Calculated properties

crystal; space group; theory; volume per atom [A^3/atom]; experiment
SrPbS2; R-3m; PET-OMat-S (machine-learned potential); 28; -
CoYF6; R-3; DFT-PBEsol; 15; -
Cr3B4; Immm; DFT-HSE06; 9; volume 8.20 Å³/atom (diffraction)
SiBiTe3; R-3; rVV10; 34; -